ordered Ti0.5Zr0.5B (space group Amm2, #38) was studied in r2SCAN+rVV10, where its formation energy per atom equals -0.79 eV atom⁻¹.
Within r2SCAN+rVV10, melt-quenched amorphous S61Ge39 (remark: a learned potential made the glass) is found to have an average Born effective charge of Ge of 2.44 e and an average Born effective charge of S of -1.56 e.
Within r²SCAN, Sc8Sb3PTe4 (space group R-3m, #166) is found to have a cell volume per atom of 24.7 Å³/atom.
MgLaRu2Ge2 (space group P4mm, #99) was studied in GGA-PBEsol, where its lowest ω_opt(Γ) (< 0 if imaginary) equals 98.36 cm⁻¹, its phonon-limited basal-plane resistivity at room temperature equals 62.08 μΩ·cm, its c-axis electron-phonon resistivity at room temperature equals 64.44 μΩ·cm, its total EPC strength λ equals 0.369 and its electron mean free path at room temperature equals 4.373 nm.
Within HSE06 + SOC, hole-type charge carriers in barium gallate (space group Cmc21, #36) (remark: The holes are so heavy that they may hop rather than move in bands, which the calculation assumes) is found to have a maximum PF/τ at room temperature of 5.2 ×10¹⁰ W/(m K² s), a maximum PF/τ at 600 K of 5.7 ×10¹⁰ W/(m K² s) and a maximum PF/τ at 900 K of 6.1 ×10¹⁰ W/(m K² s).
AgHf4S8 (space group R-3m, #166) was studied in r²SCAN, where its orbital-resolved DOS at EF for Ag 4d (eV⁻¹ per Ag atom) equals 0.036, its orbital-resolved DOS at EF for Hf 5d (eV⁻¹ per Hf atom) equals 0.85 and its orbital-resolved DOS at EF for S 3p (eV⁻¹ per S atom) equals 0.10.
D019 Co3Pt was studied in r²SCAN, where its modulus of rigidity equals 97 GPa and its Young's modulus equals 256 GPa.
Within GLLB-SC, thallous nitrite (space group P3121, #152) (+1.2% (0001) biaxial strain) is found to have a calculated smallest direct gap of 3.550 eV.
Li4Yb3Ge2N6 (space group C2/m, #12) was studied in r²SCAN, where its imaginary part of the interband dielectric function at 0.5 eV equals 5.9, its imaginary part of the interband dielectric function at 0.75 eV equals 5.3, its imaginary part of the interband dielectric function at 1 eV equals 6.4, its imaginary part of the interband dielectric function at 1.25 eV equals 6.4, its imaginary part of the interband dielectric function at 1.5 eV equals 5.2 and its imaginary part of the interband dielectric function at 2 eV equals 2.5.
bismuth oxytelluride (space group I4/mmm, #139) (uniaxial strain ε = +1% along [110]) was studied in HSE06, where its calculated smallest direct gap equals 1.621 eV.
Sr3Zn4Si4 (space group Immm, #71) was studied in r²SCAN, where its plasma frequency ωp equals 3.00 eV, its √⟨v_F²⟩ equals 5.26 ×10⁵ m/s, its resistivity–mean free path product (ρλ) equals 31.6 ×10⁻¹⁶ Ω m², its ħω_p,min equals 1.32 eV, its largest intraband plasma frequency equals 3.63 eV and its resistivity scaling figure of merit ρλ for the best axis equals 21.9 ×10⁻¹⁶ Ω m².
LaBi3Te6 (space group P21/m) was studied in G0W0 from r2SCAN (with r2SCAN's spin-orbit coupling added), where its calculated Eg^dir (G0W0+SOC) equals 0.56 eV and its calculated offset of the smallest direct gap above the band gap in G0W0 with SOC equals 0.13 eV.
Rb2NaMnO4 (space group P21/m, #11) was studied in r2SCAN+U, where its stiffness coefficient c46 equals -2.8 GPa.
a GeBi2Te4/MoSeTe van der Waals heterostructure was studied in r2SCAN+rVV10, where its interlayer binding energy equals 15.76 meV/Å^2 and its interfacial distance equals 3.84 Å.
Ca2In2S5 (space group P-3m1) (+0.8% biaxial strain in the (0001) plane) was studied in PET-MAD-S 1.6+D3(BJ) (machine-learned potential), where its lowest ω_opt(Γ) (< 0 if imaginary) equals 31.12 cm⁻¹.
SrAl2Si2 (space group P63/mmc) was studied in r²SCAN, where its n(Al 3p) per atom summed over filled states equals 2.0, its occupied Al 3p band center relative to the Fermi level equals -4.34 eV, its n(Si 3p) per atom summed over filled states equals 3.5 and its occupied Si 3p band center relative to the Fermi level equals -2.61 eV.
Within r²SCAN, jadeite (NaAlSi2O6) (space group C2/c) is found to have a n(Al 3p) per atom summed over filled states of 0.7, a band center ε_3p − E_VBM of occupied Al states of -4.00 eV, a n(Si 3p) per atom summed over filled states of 0.9, a band center ε_3p − E_VBM of occupied Si states of -4.47 eV, a n(O 2p) per atom summed over filled states of 5.2 and a band center ε_2p − E_VBM of occupied O states of -2.62 eV.
Hf2ZrAs2 (space group P4/mbm) was studied in r²SCAN, where its stiffness coefficient c11 equals 224 GPa, its stiffness coefficient c12 equals 79.4 GPa, its stiffness coefficient c13 equals 110 GPa, its stiffness coefficient c33 equals 215 GPa, its stiffness coefficient c44 equals 89.8 GPa and its stiffness coefficient c66 equals 81.7 GPa.
Hydrogen in an interstitial position (H_i) in B1 barium monosulfide was studied in r2SCAN+rVV10 with HSE06 band edges, where its (−/+) thermodynamic transition level above the valence band edge equals 2.08 eV and its (−/+) thermodynamic transition level below the conduction band edge equals 1.04 eV.
TaPd12Al3 (space group P4/mmm) was studied in r²SCAN, where its formation energy per atom equals -0.61 eV atom⁻¹.
Within r2SCAN+rVV10, Rb4Y3UTe8 (space group R-3m, #166) is found to have an energy above the convex hull of 2 meV atom⁻¹, an atomisation energy per atom of 4.20 eV atom⁻¹, a mass per unit volume of 5.18 g/cm³ and a ΔEf with SOC of -1.539 eV atom⁻¹.
BaPd2O3 (space group I41/amd) was studied in r²SCAN, where its electron eff. mass (ab plane) equals 2.1 m_e and its me* along c equals 0.62 m_e.
Within r²SCAN, V4Mo3Cr2 (space group C2/m) is found to have a maximum ρλ over the transport axes of 9.27 ×10⁻¹⁶ Ω m².
monoclinic yttrium sesquioxide (space group C2/m, #12) (uniaxial strain ε = +0.75% along [100]) was studied in GGA-PBEsol, where its lowest ω_opt(Γ) (< 0 if imaginary) equals 90.68 cm⁻¹.
Within r²SCAN, Ti3Co4Ge4 (space group Immm, #71) is found to have a max. atomic-sphere spin moment ms of 1.00 Bohr magnetons and a relative energy of the lowest-lying non-altermagnetic spin structure (lowest altermagnet taken as zero) of -26 meV per magnetic atom.
La2TiIr3Si4 (space group P-4m2, #115) was studied in r²SCAN, where its real part ε1 of the complex permittivity for 633 nm light equals 0.04 and its Im(ε) at 633 nm equals 15.
Ni7Ir3Si4 (space group C2/m, #12) was studied in r²SCAN, where its cell volume per atom equals 11.6 Å³/atom.
monoclinic zinc tungsten oxide (temperature: 300) was studied in Boltzmann equation in the hybrid HSE06, where its orientationally averaged κph at room temperature from the BTE with HSE06 force constants equals 3.65 W/(m K), its smallest principal value of the HSE06 BTE lattice thermal conductivity tensor at room temperature equals 1.94 W/(m K), its lattice thermal conductivity anisotropy ratio κ_max/κ_min at room temperature (BTE, HSE06) equals 2.85, its average fractional linewidth Γ/ω at room temperature from the HSE06 phonon BTE equals 2.90 % and its fractional contribution of the wave-like channel to κph at room temperature (BTE, HSE06 force constants) equals 10.00 %. In experiments on ZnWO4 (P2/c), the thermal conductivity is 4.76 W/(m K) (along a, 300 K, steady-state longitudinal heat flow).
Sr2LaPt4Ga3 (space group P-4m2, #115) was studied in r²SCAN, where its real part ε1 of the complex permittivity for 633 nm light equals -3.1 and its Im(ε) at 633 nm equals 13.
Within a photodiode's simulation (drift-diffusion, with HSE06's gap and AMSET on r2SCAN's bands), Ag2ZnSiO4 (space group Pc, #7) (wavelength: 450, thickness: 600, diameter: 10, bias: 0.5, gap: HSE06, bands: semilocal) is found to have a photodetector bandwidth of 0.81 GHz, a QE at 450 nm of 85 %, a η × f_3dB of 0.6856 GHz and a photocurrent density at saturation of 261.6 A/cm².
Rh2PdZn9 (space group P4/mmm, #123) was studied in r²SCAN, where its n(Rh 4d) per atom summed over filled states equals 8.9, its occupied Rh 4d band center relative to the Fermi level equals -2.55 eV, its n(Pd 4d) per atom summed over filled states equals 9.6, its occupied Pd 4d band center relative to the Fermi level equals -3.53 eV, its n(Zn 3d) per atom summed over filled states equals 10 and its occupied Zn 3d band center relative to the Fermi level equals -7.75 eV.
Within r²SCAN, TaRu3Si2 (space group P4/mmm, #123) is found to have an orbital-resolved DOS at EF for Ta 5d (eV⁻¹ per Ta atom) of 1.32, an orbital-resolved DOS at EF for Ru 4d (eV⁻¹ per Ru atom) of 0.45 and an orbital-resolved DOS at EF for Si 3p (eV⁻¹ per Si atom) of 0.11.